DFT results

1. YMgPt4Al2 (space group R-3m): r²SCAN bulk modulus B_0 138 GPa
2. FeSi-type RuSi: HSE calculated energy gap 0.75 eV; vs expt.: band gap 0.26 eV (electrical transport)
3. Ca2IrCuN2 (space group Pmmm): GGA-PBEsol polycrystalline P-wave velocity 5.452 km s⁻¹, polycrystalline shear wave velocity 2.971 km s⁻¹, Θ_D (elastic) 395.0 K
4. diamond-cubic C, He(i) diffusion, q=0: RPA+ on HSE06's orbitals energy barrier for migration in three dimensions 2.28 eV
5. Ti5Ru6Sn (space group Immm): r²SCAN volume-normalized absorption cross section of a small nanosphere in water (400–700 nm) 6.6 μm²/μm³, volume-normalized absorption cross section of a small nanosphere in water (700–1350 nm) 1.7 μm²/μm³
6. tetragonal MoSi2(101)/orthorhombic AgCd2GaS4(010) contact: r2SCAN+rVV10 with HSE06 band edges (remark: this method failed a lab check: a barrier's change between two metals on one substrate) electron injection barrier 0.61 eV, hole injection barrier 1.61 eV
7. L12 CrPt3 (space group Pm-3m), Nb substituting for Pt, 1 in 24: PBEsol+DMFT largest long-lived d-shell local moment in the paramagnetic state 3.495 μB, instantaneous d-shell moment (maximum over sites) 3.744 μB
8. ZrSi (space group F-43m): MS2 ΔE relative to Cmcm 1404 meV per atom